* RbNa₂B₆O₁₀Br in Pnma: r2SCAN energy separation ΔE to the next valence band 0.00 eV
* SrIn₂SnO₆ in R3: r2SCAN Sn 5p electron count per atom (filled states) 0.9, band center ε_5p − E_VBM of occupied Sn states -3.09 eV, O 2p electron count per atom (filled states) 5.0, band center ε_2p − E_VBM of occupied O states -1.68 eV
* LuWN3 in R3c: PBEsol frequency of the lowest Γ-point optical mode (negative values denote imaginary frequencies) 107.8 cm^-1, one-third of the trace of the high-frequency dielectric tensor 13.02, orientationally averaged refractive index in the long-wavelength limit 3.608
* HoBi₂O₄Cl in P4/mmm: r2SCAN absolute value of the nuclear quadrupole coupling constant of oxygen 3.96 MHz, highest O NQR frequency 1.05 MHz, V_zz at the Cl nucleus 0.73 ×10²¹ V/m², asymmetry parameter of the electric field gradient at Cl 0.00, absolute value of the nuclear quadrupole coupling constant of chlorine 1.45 MHz, highest Cl NQR frequency 0.725 MHz
* BaAgBiTe₃ in P2₁/m: r²SCAN+rVV10 and r²SCAN Fröhlich α (electrons) 1.06, conduction-band polaron binding energy 17 meV, electron polaron mass 0.36 m_0, hole Fröhlich coupling constant 2.05, hole polaron stabilization energy 33 meV
* NaBiF₆ (sodium hexafluorobismuthate) in R3̄, Na-site Ba, 1 of 4 replaced: r2SCAN (remark: doubtful: the moment doesn't fit the electron count, so bands are partly filled on this k-mesh) total spin magnetic moment of the cell 0.507 μ_B, largest local magnetic moment (spin contribution) 0.031 μ_B
* La₂PtGa in Amm2: OFR2 atomic volume 26 Å^3/atom
* MgBe2S3 in Cc, electrons: HSE06 with spin–orbit coupling maximum S²σ/τ at room temperature for abs(S) ≥ 100 μV/K 2.7 ×10¹⁰ W/(m K² s), maximum S²σ/τ at 600 K for abs(S) ≥ 100 μV/K 17 ×10¹⁰ W/(m K² s)
* Sc4SbTe4 in C2/m, +1% uniaxial strain along [001]: HISS N(E) within ~0.2 eV of E_F 0.249 states/eV per atom, strain energy 0.563 meV atom⁻¹, uniaxial stress σ (positive in tension) 0.638 GPa
* ordered MgTe₀.₅Se₀.₅ in Cm, Te-on-Se antisite defect, 2a site at (0.93, 0, 0.29): r²SCAN+rVV10 with HSE06 band edges E(+/0) - E_VBM 0.01 eV, E_CBM - E(+/0) 3.00 eV
* Ca2AlRhO6 in P21/c: r2SCAN μ_0M 0.22 T, electron spin polarisation at ε_F -100 %
* CsCdAuS₂ in Cmme, using the r2SCAN-rVV10 relaxed structure: G0W0@PBE calculated band gap E_g 3.5 eV; vs measured: CsCdAuS2 (phase not stated): band gap = 3.0 eV
* FeS in P63/mmc: HSE06 (remark: doubtful) calculated minimum direct energy gap 1.057 eV; vs measured: FeS (hexagonal troilite, P-62c): band gap = 0.04 eV
* B₅N₃PAs in Imm2, shear strain of +1.5% between the [001] and [100] directions: HSE06 (remark: without LO-TO splitting) maximum zone-center phonon frequency (no LO-TO splitting) 1068 cm^-1
* WRuNi₂ in P4/mmm, Ru-site Ir, 1 of 8 replaced: r²SCAN+rVV10+SOC N(E) within ~0.4 eV of E_F 0.725 states/eV per atom
* Ag₅Bi₂F₁₂ in C2/m: r²SCAN and HSE06 (remark: has imaginary modes) high-frequency relative permittivity 4.24, refractive index n 2.06, birefringence 0.519, reflectance R (hν < E_g) 0.120, electronic polarizability volume 33.9 Å³ per formula unit, frequency of the highest polar LO mode 432 cm^-1
* Ba₂AlNbO₆ (barium aluminum niobate) in Fm3̄m, +1% [111] uniaxial strain: r2SCAN lattice parameter a 7.993 Å, calculated density 6.382 g/cm3, average distance from each atom to its closest neighbor 2.151 Å, shortest Al nearest-neighbour distance 1.980 Å, distance from aluminum to the furthest atom in its first coordination sphere 1.980 Å, strain averaged over the two transverse directions -0.186 %
* Cu2SnSe2Te in Cmc21, at 0.5 GPa: PET-OMat-S (machine-learned potential) atomic volume 25 Å^3/atom
* K₃AlP₂ in P1̄, Al interstitial: r²SCAN+rVV10 with HSE06 band edges unpaired-electron count n_unp at a net charge of +2 1, unpaired-electron count n_unp at a net charge of +1 0.00
* MgHg₂Zn₂Se₅ in I4̄m2: r2SCAN atomic volume 26 Å^3/atom
* TiPtSSe3 in Pm: rVV10 (remark: without LO-TO splitting) maximum zone-center phonon frequency (no LO-TO splitting) 396 cm^-1
* ordered TiIn₀.₇₅Ga₀.₂₅ in P4/mmm: r2SCAN modulus of rigidity 63.0 GPa, Young modulus 157 GPa, Poisson's ratio (μ) 0.25, calculated density 6.90 g/cm3, modulus of hydrostatic compression 103 GPa, universal elastic anisotropy index 0.45
* Mg₄AuGa₃ in P4/mmm: r2SCAN Au 5d electron count per atom (filled states) 9.8, Au 5d-band center vs. E_F (occupied states) -5.16 eV, Ga 4s electron count per atom (filled states) 1.6, Ga 4s-band center vs. E_F (occupied states) -6.02 eV, Ga 4p electron count per atom (filled states) 2.9, Ga 4p-band center vs. E_F (occupied states) -2.99 eV
* C₁₂H₁₂Cl₄N₂Pd in P1̄: r²SCAN+rVV10 V_zz at the N nucleus 1.95 ×10²¹ V/m², asymmetry parameter of the electric field gradient at N 0.42, absolute value of the nuclear quadrupole coupling constant of nitrogen 0.964 MHz, highest N NQR frequency 0.825 MHz